Calculated properties

At the r2SCAN level, tetragonal DyFe2Ge2 [I4/mmm, No. 139] (remark: 4f levels left out) shows a calculated electronic band gap of 0.0 eV. As measured, it has a band gap of 0 eV (metallic, no gap).
According to PBEsol, tetragonal Ti8NiHg3 [P4/mmm, No. 123] (remark: without LO-TO splitting) has a highest optical phonon frequency at Γ of 297 1/cm.
According to r2SCAN, trigonal Ba6AuAs [P-31c, No. 163] has a mean atomic volume of 54 Å³/atom.
At the r2SCAN level, tetragonal Ca2Ir3PdGa4 (100) [P-4m2, No. 115] (CaIrPdGa2 termination above CaIr2Ga2) shows a workfunction of 4.0 eV.
According to r2SCAN, monoclinic Sr3Eu3Mg2Si4O16 [P2/c, No. 13] has an E_f of -3.2 eV per atom.
At the r2SCAN level, a neutral P vacancy (V_P) in tetragonal ordered HgGe0.5Si0.5P2 [I-4, No. 82] (P-rich regime) shows a formation enthalpy of 2.0 eV.
At the r2SCAN with HSE06 band edges level, an AuCu/Si (110) stack (remark: this method failed its lab check) shows an n-type Schottky barrier of 0.62 eV and a p-type Schottky barrier of 0.50 eV.
At the PBEsol level, trigonal ScInAl2Sb4 [P3m1, No. 156] (superlattice period 1 + 1) shows a mean atomic volume of 28 Å³/atom.
At the HSE06 level, a Zn vacancy (V_Zn) in cubic ZnBe3Se4 [P-43m, No. 215] shows a transition level ε(−/0) measured from the VBM of 0.69 eV, a transition level ε(−/0) measured down from the CBM of 2.87 eV, a transition level ε(2−/−) measured from the VBM of 1.10 eV and a transition level ε(2−/−) measured down from the CBM of 2.46 eV.
At the HSE06@PBE level, CuAu-ordered GaP0.5As0.5 [P-4m2, No. 115] shows a calculated electronic band gap of 1.9 eV. Measurements on GaP0.5As0.5 (alloy, F-43m) find a band gap of 2.05 eV.
At the r2SCAN level, 21R-SiC (remark: signs depend on the cell's orientation) shows a Pockels tensor component r33 (electronic part) of -0.96 pm/V, a Pockels tensor component r13 (electronic part) of 0.53 pm/V, a Pockels tensor component r51 (electronic part) of 0.52 pm/V and a Pockels tensor component r22 (electronic part) of -0.11 pm/V.
At the r2SCAN with HSE06 band edges level, an As-on-Se antisite (As_Se) in rhombohedral CdGa4As4Se [R3m, No. 160] (at the chemical potential limit most favorable to the defect) shows a defect formation energy E^f for a mid-gap Fermi level of 0.38 eV.